Calculated properties

Compound, Space group, System, Functional, Remark, Result, lab value
Rb2NaHoF6, I4/m, "V(F), at (0, 0, 0.26), Wyckoff 4e, for the growth condition that minimizes the defect's E_f", r2SCAN with HSE06 band edges, -, formation energy for E_F in the middle of the band gap -1.60 eV, -
PtMn2Ni2, P4/m, 1 + 1 superlattice, PET-OMat-S (machine-learned potential), -, average volume per atom 12.9 A^3/atom, -
HfZr2N3, P-3m1, -, r2SCAN with the coupling to phonons, -, electronic specific heat coefficient γ calculated with r2SCAN 8.30 mJ/(mol K²), -
MnH2Cl6, C2/c, -, r2SCAN+U+rVV10 shifted to the HSE06 gap, -, zero-frequency electronic refractive index 2.05; electronic dielectric constant 4.20; index of refraction at 589 nm 2.46; optical birefringence (λ → ∞) 0.202; birefringence at 589 nm 0.435; lowest photon energy with direct absorption coefficient α_dir ≥ 1 μm⁻¹ 1.92 eV, -
Ti8Co2CuC8, I4/mmm, "double counting: fixed, bands: pbesol, kelvin: 600", PBEsol+DMFT at 600 K with a fixed double counting, -, "minimum of the magnetic-ion character at the VBM and at the CBM (DMFT, 0 if gapless or if the gap is set by a wide band) 0.00 %", -
Hf2VAu, P4/mmm, -, r2SCAN, without LO-TO splitting, maximum zone-center phonon frequency (no LO-TO splitting) 238 cm^-1, -
NpIrSn, Amm2, 119Sn Mössbauer spectrum, r2SCAN, -, average isomer shift relative to CaSnO3 or SnO2 1.66 mm/s, -
BaLaPSe, R3m, -, PBEsol, -, softest optical mode frequency at q = 0 (negative if unstable) 80.98 cm^-1, -
InAlBSb3, Cm, -, r2SCAN, doubtful: the gap is so narrow that the bands may be crossed or inverted, "calculated direct gap E_g,dir 0.236 eV", -
Sr2NbMoO6, P21/c, -, HSE06, -, calculated band gap 1.44 eV, -
RbRhSe2, R-3m, -, PBEsol, -, reciprocal of the direction-averaged inverse hole effective mass 1.021 m_0; Voigt–Reuss–Hill shear modulus 31.06 GPa; Hill Young's modulus E_H 79.18 GPa; elastic stiffness constant C11 124.9 GPa; elastic stiffness constant C12 38.40 GPa, -
C6H8N2O2, P21/c, -, HSE06+D3, -, cell length a 4.102 angstrom; unit cell dimension b 8.868 angstrom; cell parameter along the c axis 8.761 angstrom; crystal density 1.498 g/cm3; mean nearest-neighbour distance 1.162 angstrom; conventional-cell β 102.9 deg, "a = 3.997, b = 8.918, c = 8.925 Å (single crystal, 173 K, single-crystal X-ray diffraction, on the paper's own axes)"
CaTa4Se8, R-3m, -, r2SCAN, -, "ε″ (interband, 3 eV) 2.6; ε″ (interband, 5 eV) 8.2", -
cadmium metasilicate (CdSiO3), P21/c, uniaxially strained by -1% along [010], PBEsol+D3, doubtful, reciprocal of the direction-averaged inverse hole effective mass 3.930 m_0, -
Fe2Pt2Ni5(001) surface, C2/m, 12.5 Å thin film, r2SCAN, -, mean nearest-neighbour distance 2.469 angstrom; film thickness (nucleus to nucleus) 10.41 angstrom; shortest interatomic distance 2.422 angstrom, -
VW4Cr, P4/mmm, -, r2SCAN, -, "plasma energy 6.35 eV; Fermi velocity v_F (rms) 7.52 ×10⁵ m/s; interconnect figure of merit ρλ 9.86 ×10⁻¹⁶ Ω m²; ħω_p,min 6.18 eV; plasma frequency along the direction where it is highest 6.43 eV; ρλ product along the best axis 9.79 ×10⁻¹⁶ Ω m²", -